Calculated properties

formula  symmetry  system  theory  remark  V/N [Å^3/atom]  experiment
Tl2TiF6  P-3m1, no. 164  -  DFT (r2SCAN)  -  16.1  -
Rb2S2  Immm, no. 71  -  r2SCAN+rVV10  -  36.4  Rb2S2 (R-3m): volume = 39.38 Å³/atom (diffraction)
BaCu2As2  I4/mmm, no. 139  -  r2SCAN+rVV10  -  20.4  -
WRu3  P6_3/mmc, no. 194  -  r2SCAN+SOC  -  14.0  -
Hf3TiP4  P3m1  -  DFT (PBEsol)  -  16.9  -
Ta3Au  Cmmm, no. 65  8 GPa  hybrid DFT (HSE06)  -  17.1  Ta3Au (Pm-3n) at ambient pressure: volume = 17.78 Å³/atom (diffraction)
Ba3Ti2NbO9  P-3m1  -  r2SCAN+U  -  13.2  -
La2Pt6Zn  P-3m1, no. 164  -  DFT (r2SCAN)  -  19.0  -
Cs2NaCrO4  P21  -  r2SCAN+U  -  19.2  -
YIn4Br7  C2/m, no. 12  -  r2SCAN+rVV10  -  33.4  -
La2RhPt3Sn4  P-4m2, no. 115  6 GPa  DFT (PBEsol)  -  21.0  -
ZrNi5Pt6  Cmmm, no. 65  -  DFT (r2SCAN)  -  13.9  -
Ho2Fe2Si2C  C2/m, no. 12  -  DFT (r2SCAN)  -  15.4  -
Ba2Cu2O5  Pna2_1, no. 33  -  r2SCAN+U+rVV10  -  16.2  -
RbLi2InF6  R-3, no. 148  -  SevenNet-0 (machine-learned potential)  -  16.6  -
orthorhombic Cr2B  -  -  DFT (r2SCAN)  -  9.4  Cr2B (I4/mcm): volume = 9.67 Å³/atom (diffraction)
MoGaOF2  P4/mmm, no. 123  -  vdW-DF-cx  doubtful  13.9  -
RaIn2I8  C2/m  -  r2SCAN+rVV10  -  47.2  -
In2Te3  Imm2  -  DFT (r2SCAN)  -  37.4  In2Te3 (F-43m): volume = 35.18 Å³/atom (diffraction)
SrPt(BO3)2  R-3, no. 148  -  DFT (r2SCAN)  -  11.5  -
CaMgSe2  R-3m, no. 166  -  PBEsol+D3(BJ)  -  21.8  -
Sr3Cu2ZnSc3F18  P-1, no. 2  spin-restricted  DFT (r2SCAN)  -  13.2  -
MnTaNb2S6  P1, no. 1  -  r2SCAN+rVV10  -  18.5  -
fcc Mg  -  spin-restricted  DFT (r2SCAN)  -  22.7  Mg (P63/mmc): volume = 23.79 Å³/atom (diffraction)